{"compound": "PrZn3WN5", "space_group": "P63mc", "method": "DFT (r2SCAN)", "V/N [Å³ per atom]": 15.2}
{"compound": "SnVS3Se", "space_group": "P3m1", "method": "r2SCAN+rVV10", "V/N [Å³ per atom]": 21.2}
{"compound": "C2H6O6", "space_group": "P21/c", "method": "rVV10", "V/N [Å³ per atom]": 8.2, "expt.": "volume 9.11 Å³/atom (295 K, diffraction)"}
{"compound": "cubic perovskite KUO3", "method": "r2SCAN+U", "V/N [Å³ per atom]": 16.0}
{"compound": "Li5PaSe5 (lithium protactinium selenide)", "space_group": "C2/m", "method": "DFT (r2SCAN)", "V/N [Å³ per atom]": 23.4}
{"compound": "CdZn2Se3 (cadmium zinc selenide)", "space_group": "Imm2", "method": "optB86b-vdW", "V/N [Å³ per atom]": 24.9}
{"compound": "ordered Ba0.125Sr0.875Sn2", "space_group": "Pm", "method": "DFT (PBEsol)", "V/N [Å³ per atom]": 31.0}
{"compound": "KNaCaSn intermetallic", "space_group": "F-43m", "method": "DFT (r2SCAN)", "V/N [Å³ per atom]": 30.7}
{"compound": "C14H16N4O3", "space_group": "P-1", "method": "r2SCAN+rVV10", "V/N [Å³ per atom]": 8.4}
{"compound": "Cu2SnPS4F", "space_group": "P21/c", "method": "r2SCAN+rVV10", "V/N [Å³ per atom]": 18.6}
{"compound": "Rb2YTe3O12", "space_group": "R-3m", "method": "DFT (r2SCAN)", "V/N [Å³ per atom]": 16.0}
{"compound": "Fr4NpO5 (francium neptunium oxide)", "space_group": "I4", "method": "r2SCAN+rVV10", "V/N [Å³ per atom]": 24.7}